According to DFT-PBE, the barium niobium sulfide BaNb<sub>6</sub>S<sub>8</sub> (R-3) has a V/N of 20.8 Å³/atom.
At the r2SCAN+rVV10 level, SbF<sub>3</sub> (C2) shows a V/N of 16.6 Å³/atom. Measurements on SbF3 (Ama2) find a volume of 16.76 Å³/atom (diffraction).
According to DFT-r2SCAN, the iron platinum oxide FePtO<sub>4</sub> (P2/c) has a theoretical density of 8.57 g/cc, an energy relative to competing phases of 38 meV atom⁻¹, a cohesive energy per atom of 4.60 eV atom⁻¹ and a density of states at the Fermi energy of 0.20 per eV per atom.
According to DFT-r2SCAN, La<sub>3</sub>AuSb<sub>2</sub>Te<sub>3</sub> (Pmmn) has a theoretical density of 7.46 g/cc, an energy relative to competing phases of 35 meV atom⁻¹, a cohesive energy per atom of 4.44 eV atom⁻¹ and a density of states at the Fermi energy of 0.15 per eV per atom.
At the DFT-r2SCAN level, the calcium copper phosphide CaCu<sub>4</sub>P<sub>2</sub> (P4<sub>2</sub>/mnm) shows a bulk modulus K of 115 GPa.
According to G₀W₀@r2SCAN, α-cristobalite AlPO<sub>4</sub> has a minimum direct G0W0 band gap (r2SCAN starting point) of 9.50 eV and a lowest direct bandgap relative to the fundamental bandgap (one-shot GW from r2SCAN) of 0.00 eV.
According to DFT-r2SCAN, LiMgH<sub>2</sub>(BH<sub>4</sub>) (P-1) has a magnetic moment of 0.00 μB per atom.
At the DFT-PBEsol level, intermetallic Zr<sub>2</sub>Ni (I4/mcm) ([100] axis strained uniaxially by +2.4%) shows a lattice parameter c of 5.124 Å, a theoretical density of 7.510 g/cc, an average nearest-neighbor distance ⟨d<sub>NN</sub>⟩ of 2.660 Å, a minimum first-shell coordination distance d<sub>min</sub> of Ni of 2.562 Å, a longest Ni–neighbour distance in the first coordination sphere of 2.761 Å and a strain averaged over the two transverse directions of -0.940 %. Experimentally, unstrained Zr2Ni (I4/mcm) has a density of 7.234 g/cm³ (single crystal, 293 K). Experimentally, unstrained Zr2Ni (CuAl2 type, I4/mcm) has a = 6.49, c = 5.27 Å.
According to DFT-r2SCAN, Hf(SeO<sub>3</sub>)<sub>2</sub> (Pnnm) has a theoretical density of 4.56 g/cc, an energy relative to competing phases of 18 meV atom⁻¹ and a cohesive energy per atom of 4.96 eV atom⁻¹.
At the DFT-PBEsol level, InBN<sub>2</sub> (P-4m2) shows a lowest zone-centre optic mode frequency (negative when imaginary) of 246.1 1/cm.
According to DFT-PBEsol, ordered Cd<sub>0.5</sub>Mg<sub>0.5</sub>Te (P3m1) has a Hill-averaged shear modulus G<sub>H</sub> of 12.19 GPa, an E<sub>VRH</sub> of 33.08 GPa, a stiffness matrix element C11 of 56.40 GPa, a stiffness matrix element C12 of 32.60 GPa and a stiffness matrix element C13 of 26.89 GPa.
At the DFT-r2SCAN level, the sodium lanthanum selenide NaLaSe<sub>2</sub> (R-3m) (element: Na) shows a lowest r2SCAN phonon frequency among zone-center optical and cell-doubling modes of 34 1/cm.
According to r2SCAN+rVV10, the protactinium tin oxide Pa<sub>2</sub>SnO<sub>6</sub> (P-31m) has a hole effective mass in the heaviest direction of 2.38 m_e, a splitting between the top two valence bands at the VBM of 2.01 eV, a smallest vertical gap to the next band up among states near the conduction band edge of 0.43 eV and a smallest separation ΔE<sub>min</sub> to the next band for near-edge hole states of 1.90 eV.
According to r2SCAN, of the electrons alone, at long wavelengths, LaAsO<sub>4</sub> (I4<sub>1</sub>/a) has a refractive index (RI) of 1.931 and an optical anisotropy Δn of 0.016.
At the rev-vdW-DF2 level, K2PdBr4 (P4/mmm) shows a V/N of 33.4 Å³/atom. Experimentally, it has a volume of 33.79 Å³/atom (diffraction).
At the self-consistent phonons (a learned potential corrected by r2SCAN, on DFT's structure as the potential relaxed it when warm) level, CsTaO<sub>2</sub>F<sub>2</sub> (P4/mmm) (temperature: 300) shows a temperature above which the structure is dynamically stable by SCPH with a machine-learning potential corrected to r2SCAN of 1670 K.
According to DFT-r2SCAN, Li2CaPd2O4 (C2/m) has a magnetic moment of 0.00 μB per atom.
According to PET-MAD-S 1.6+D3(BJ) (machine-learned potential), hexagonal Li3P (P63/mmc) (+1% biaxial strain in the (11-20) plane) has a V/N of 14.4 Å³/atom. In experiments on unstrained Li3P (P63/mmc), the volume is 14.63 Å³/atom (167 K, diffraction).
According to DFT-PBE, InAl2NAs2 (I-4m2) has a stiffness matrix element C44 of 41.45 GPa, a Poisson's ratio (Voigt–Reuss–Hill average) of 0.303, an empirical-model Hv of 5.456 GPa, a longitudinal acoustic velocity (polycrystalline average) of 5.222 km s⁻¹, a polycrystalline shear wave velocity of 2.777 km s⁻¹ and a Debye temperature Θ<sub>D</sub> from the average sound velocity of 342.3 K.
According to r2SCAN+rVV10, RbBi2F7 (P-3m1) has a theoretical density of 6.96 g/cc, an energy relative to competing phases of 72 meV atom⁻¹ and a cohesive energy per atom of 3.91 eV atom⁻¹.
According to B3PW91, K2Te (Fm-3m) (+2.25% shear strain between [001] and [110]) has a calculated lowest direct band-gap energy E<sub>dir</sub> of 3.672 eV.
According to DFT-r2SCAN, the potassium rhodium oxide KRhO<sub>2</sub> (R-3m) (remark: or more) has a hole effective mass in the heaviest direction of 50 m_e.
At the DFT-r2SCAN level, ε-ZrH<sub>2</sub> (I4/mmm) shows a bulk resistivity at room temperature of 14.6 micro-ohm cm.
According to MACE-MPA-0 (machine-learned potential), a two-dimensional structure of Sb<sub>2</sub>Se<sub>2</sub>Te has a lowest zone-centre optic mode frequency (negative when imaginary) of 46.40 1/cm.
According to WC, TiRuCN (P3m1) (on the lattice of TiHfCN) has a density of states N(E) averaged over approximately E<sub>F</sub> ± 0.2 eV of 0.588 states/eV per atom and a mean magnitude of the group velocity on the Fermi surface of 3.157 10⁵ m/s.
According to MACE-MPA-0+D3(BJ) (machine-learned potential), a two-dimensional structure of WSSe (R3m) (3-layer slab) has a cleavage energy of 0.54 J/m2.
At the r2SCAN+rVV10 level, YMnAsO (P4/nmm) shows a V/N of 21.9 Å³/atom.
According to HSE06@PBE, zinc-blende GaP has a calculated lowest direct band-gap energy E<sub>dir</sub> of 2.768 eV. Experiment gives it a smallest direct gap of 2.74 eV.
At the r2SCAN+rVV10 fit to orders level, the magnesium manganese telluride MgMn<sub>3</sub>Te<sub>4</sub> (Fdd2) (transition: Néel) shows a molecular-field Néel point (fit to ordered spin states) of 418 K, a θ<sub>CW</sub> (fit to energies of magnetic configurations) of -559 K, a width of the magnon spectrum from mapping the energies of magnetic orders onto a spin model of 50 meV and a magnon velocity from energy mapping of 23.4 km s⁻¹.
At the HSE06@PBE level, ordered Mg<sub>0.5</sub>Hg<sub>0.5</sub>Se (P3m1) shows a calculated band gap of 1.09 eV.
According to PBE, from the optical spectrum, the platinum nickel germanide Pt<sub>2</sub>NiGe (I4/mcm) (wavelength: 633, thickness: 10) has a free-carrier plasma energy of 1.67 eV.
At the HSEsol level, HgBe2P2 (P-3m1) shows a calculated band gap of 0.00 eV.